Calculated properties

Formula  Symmetry  Case  Method  Remark  Result  observed
C₃H₂₀N₄O₁₀  Fmm2  external pressure of 4 GPa  HSE06+D3(BJ)  -  computed minimum direct energy gap 7.183 eV  -
La₃Al  Pm3̄m  (1 1 0) surface plane  r2SCAN  -  work function φ 2.7 eV  -
Ir₂InGa₂  P4/mbm  -  r2SCAN  -  magnitude of e²qQ/h at the Ga site 25.2 MHz; highest NQR transition frequency for Ga 13.5 MHz  -
YbGeTe₃  P3̄1m  -  r²SCAN+rVV10  -  5d-projected electron count per Yb site in the occupied bands 1.9; 4f-projected electron count per Yb site in the occupied bands 13.5; occupied Yb 4f band center relative to the Fermi level -1.14 eV; 4s-projected electron count per Ge site in the occupied bands 1.4; occupied Ge 4s band center relative to the Fermi level -8.74 eV; 4p-projected electron count per Ge site in the occupied bands 2.5  -
calcium orthosilicate  Pbam  (1 0 1) surface plane  r2SCAN  -  surface ionization energy 4.3 eV  -
Ba2Se3  Cmc21  neutral Se vacancy (site 3 of 3), 30-atom cell  HSE12  -  computed largest gap near EF 2.627 eV; computed ε(lowest unoccupied) − ε(highest occupied) 2.627 eV  -
rhenium monosilicide  P2₁3  -  MS2  -  lattice parameter a 4.751 Å  a = 4.775 Å (powder)
ZrIrGa4  Cmcm  -  r2SCAN  -  average net Bader charge per Zr atom 1.56 e; average net Bader charge per Ir atom -1.61 e; average net Bader charge per Ga atom 0.01 e  -
hexagonal erbium(101̄0) grown on tetragonal Ba₂ZrS₄(001)  -  -  r²SCAN+rVV10  this method failed a lab check: work of separation  work of separation per unit area 1.36 J/m2  -
strontium dialuminate  C2/c  (001) plane strained biaxially by +2%  r2SCAN  -  ε(0) 8  -
BiSc3Te2  Cmcm  (011) surface  PBEsol  -  surface energy γ 0.8 J/m2  -
MnZrSe3  P21/m  -  r²SCAN+rVV10 shifted to the HSE06 gap  -  refractive index for 589 nm light polarised at an angle of 34° to the a-axis 3.22; real part of the refractive index for E ∥ b at 589 nm 4.42; 589 nm refractive index for polarization 45° off the c-axis 4.64  -
Zr₃SnN  Pm3̄m  (1 0 0) surface plane  r2SCAN  -  surface energy γ 1.1 J/m2  -
SrIn₂As  Amm2  -  r²SCAN+rVV10  -  reflectance (λ = 450 nm) 55 %; reflectance (λ = 550 nm) 52 %; reflectance (λ = 633 nm) 51 %; reflectance (λ = 650 nm) 51 %  -
ordered Mg₀.₅Zn₀.₅S  Pmc2₁  p-type carriers  r²SCAN+SOC  -  peak τ-scaled power factor σS²/τ at 300 K 14 ×10¹⁰ W/(m K² s); peak τ-scaled power factor σS²/τ at 600 K 38 ×10¹⁰ W/(m K² s); peak τ-scaled power factor σS²/τ at 900 K 57 ×10¹⁰ W/(m K² s)  -
La3Y4Te8  C2/m  -  r²SCAN+rVV10  -  formation energy from the elements -1.7 eV/atom  -
Cr₂USe₆  C2/m  -  r²SCAN+rVV10  -  computed band gap with SOC 0.00 eV  -
KAuGeS₃  P2₁/c  -  r²SCAN+rVV10 shifted to the HSE06 gap  -  refractive index extrapolated to infinite wavelength 2.31; electronic dielectric constant 5.36; index of refraction at 589 nm 2.45; Δn (long-wavelength limit) 0.237; birefringence at a wavelength of 589 nm 0.268; Abbe value 13  -
NiAg₂Mn₂O₆  R3  external pressure of 4 GPa  r2SCAN  -  V/N 11 Å3/atom  -
In₂Sb₂TeS₃Se₂  Pm  -  PBEsol+D3(BJ)  -  computed electronic band gap 0.9 eV  -
Ru₅Ga₄Ge  P4/mmm  -  r2SCAN  -  avg. Bader vol. (Ru) 16.0 Å^3; avg. Bader vol. (Ga) 10.8 Å^3; avg. Bader vol. (Ge) 11.7 Å^3  -
CsTl(HF₂)₂  I422  -  r²SCAN shifted to the HSE06 gap  -  direct optical absorption onset E_onset at 1 μm⁻¹ 7.00 eV; computed absorption edge offset above Eg 0.55 eV; direct optical absorption onset E_onset at 10 μm⁻¹ 7.01 eV; α_dir(589 nm) 0.00 per μm; ideal solar cell efficiency η (thickness L = 0.5 μm, direct absorption) 0.0 %  -
NaCdVCl₆  P3̄1c  -  r²SCAN+U+rVV10  -  formation energy from the elements -1.6 eV/atom  -
Ba2InGaS5  Cmc21  at 300 K  r²SCAN+rVV10  -  cubic-to-harmonic force ratio in percent at classical thermal displacements 20; percentage of the inverse lifetime of heat-carrying phonons due to four-phonon collisions 21; coherences' conductivity κC as a percentage of total lattice thermal conductivity 24  -